According to DFT (r2SCAN), RhPd<sub>2</sub>Sn<sub>4</sub> intermetallic in #12 has an electrons per atom (filled shells, Sn 5p) of 2.4 and a band centre from the Fermi level (filled shells, Sn 5p) of -3.24 eV.

At the DFT (r2SCAN) level, the cesium copper oxide Cs<sub>3</sub>Cu<sub>5</sub>O<sub>4</sub> in #12 shows a volume of 25.2 Å³/atom. When Cs3Cu5O4 (P21/c) is measured, the volume is 23.04 Å³/atom (diffraction).

At the hybrid DFT (HSE06) level, hexagonal perovskite Ba<sub>5</sub>Nb<sub>4</sub>O<sub>15</sub> shows a theoretical band gap of 4.16 eV. As measured, Ba5Nb4O15 (P-3m1) has a band gap of 3.85 eV (layered perovskite).

According to DFT (r2SCAN), YbBi<sub>2</sub>O<sub>4</sub>Br in #123 (at 300 K) has a cubic forces at classical thermal displacements percent of harmonic of 15, a four phonon percent of heat carrying phonons scattering of 10 and a tunnelling percent of conductivity of 3.

At the DFT (r2SCAN) level, Ge replacing Si (Ge<sub>Si</sub>) in strontium palladium gold silicide SrPdAuSi<sub>2</sub> in #119 (1 in 10) shows a lattice constant a of 4.391 Å, a lattice constant c of 9.995 Å, a mean distance from the doped site to its 5 nearest neighbours of 2.633 Å and a change in volume per atom of 0.861 %.

According to r2SCAN+rVV10, Ba<sub>2</sub>Bi<sub>3</sub> intermetallic in #71 has a rms displacement along one axis at 298 K (Ba) of 0.133 Å and a rms displacement along one axis at 298 K (Bi) of 0.145 Å.

At the DFT (r2SCAN) level, Mg<sub>2</sub>Ni<sub>7</sub> intermetallic in #12 shows a density of 6.97 g/cm³, an energy above competing phases of 53 meV/atom, a cohesive energy of 4.06 eV/atom and a states at Fermi level of 0.78 per eV per atom.

According to r2SCAN+rVV10, C<sub>6</sub>H<sub>4</sub>CuN<sub>6</sub>O<sub>2</sub> in #11 has a mean spins with what they induce (Cu) of 1 μB.

According to DFT (r2SCAN), YFePt<sub>6</sub> intermetallic in #123 has a magnetic moment of 0.64 μB/atom.

According to r2SCAN with HSE06 band edges, Sb on Pd's site in CuPdSbS3 in P212121 (remark: further charges may be stable) has a transition level above valence band (+1/-1) of 0.81 eV and a transition level below conduction band (+1/-1) of 0.53 eV.

At the DFT (r2SCAN) level, the ytterbium tungsten carbide Yb<sub>2</sub>W<sub>2</sub>C<sub>3</sub> in #12 shows a magnetisation of 0.082 T and a spin polarisation at Fermi level of -75 %.

At the DFT (r2SCAN) level, Sm<sub>4</sub>Re<sub>3</sub>Al<sub>5</sub> intermetallic in #4 shows a shear modulus of 55 GPa and a Young's modulus of 141 GPa.

According to DFT (r2SCAN), ScPtAl in Pnma has a highest phonon frequency of 342 cm-1, a mean phonon frequency of 191 cm-1, a Debye temperature of the mean phonon frequency of 366 K, a widest phonon gap of 40 cm-1, a zero point energy of 35.4 meV/atom and an isochoric specific heat at 298 K of 0.258 J/(g K).

According to DFT (r2SCAN), the yttrium rhodium arsenide Y<sub>2</sub>Rh<sub>5</sub>As<sub>2</sub> in #123 has an interband ε2 (3 eV) of 11 and an interband ε2 (5 eV) of 7.5.

At the DFT (r2SCAN) level, Ti2AlN in R-3m shows an energy given off on taking up solid Mg of 0.00 eV per Mg atom and a mass that the first step takes up as Mg of 0.0 %.

At the r2SCAN+rVV10 level, Fm-3m Ag (111) on top of Cmc2<sub>1</sub> K<sub>2</sub>Se<sub>3</sub> (110) shows a shortest distance across of 2.65 Å and an interface dipole of 1.01 eV.

According to DFT (r2SCAN), the zirconium nickel arsenide Zr<sub>3</sub>NiAs<sub>2</sub> in #62 has a states at the Fermi level per eV per atom of its element (Zr 4d) of 0.76, a states at the Fermi level per eV per atom of its element (Ni 3d) of 0.52, a states at the Fermi level per eV per atom of its element (As 4s) of 0.009 and a states at the Fermi level per eV per atom of its element (As 4p) of 0.078.

At the r2SCAN with HSE06 band edges level, interstitial O (O<sub>i</sub>) in monoclinic aluminum niobate (in the growth that favours it most) (remark: further charges may be stable) shows a formation energy with Fermi level at valence band top (charge +2) of 0.00 eV, a formation energy with Fermi level at valence band top (charge +1) of 0.70 eV, a formation energy with Fermi level at valence band top (charge 0) of 2.60 eV, a formation energy with Fermi level at valence band top (charge -1) of 5.50 eV and a formation energy with Fermi level at valence band top (charge -2) of 8.38 eV.

At the r2SCAN+rVV10 level, As<sub>2</sub>TeSe<sub>2</sub> (11-20) in #160 shows a surface energy of 0.46 J/m2.

According to r2SCAN with HSE06's shift, glassy Al<sub>0.62</sub>B<sub>0.38</sub>O<sub>0.614</sub>N<sub>0.59</sub> (remark: a learned potential made the glass) has a theoretical Tauc gap of 4.633 eV and a refractive index at 633 nm of 1.825.

According to r2SCAN+rVV10, the lead tin chloride PbSn<sub>2</sub>Cl<sub>6</sub> in #14 has a field gradient Vzz (Pb) of 17.5 ×10²¹ V/m², a field gradient's asymmetry (Pb) of 0.14, a field gradient Vzz (Sn) of -9.02 ×10²¹ V/m² and a field gradient's asymmetry (Sn) of 0.11.

According to vdW-DF-C09, a (010)-oriented slab of Sc<sub>2</sub>PtPdGa<sub>4</sub> intermetallic (about 8 Å thick (on the ordered crystal's own axes)) has a density of states within about 0.2 eV of the Fermi level of 0.523 states/eV per atom.

According to DFT (r2SCAN), Li<sub>2</sub>PtGa intermetallic in #216 has a mean Bader charge (Li) of 0.85 e, a mean Bader charge (Pt) of -1.80 e and a mean Bader charge (Ga) of 0.11 e.

According to DFT (r2SCAN), La<sub>3</sub>NiIn<sub>5</sub> intermetallic in #189 has a field gradient Vzz (La) of -6.56 ×10²¹ V/m², a field gradient's asymmetry (La) of 0.16, a quadrupole coupling size (La) of 32.7 MHz, a highest NQR line (La) of 6.99 MHz, a field gradient Vzz (Ni) of 2.96 ×10²¹ V/m² and a field gradient's asymmetry (Ni) of 0.00.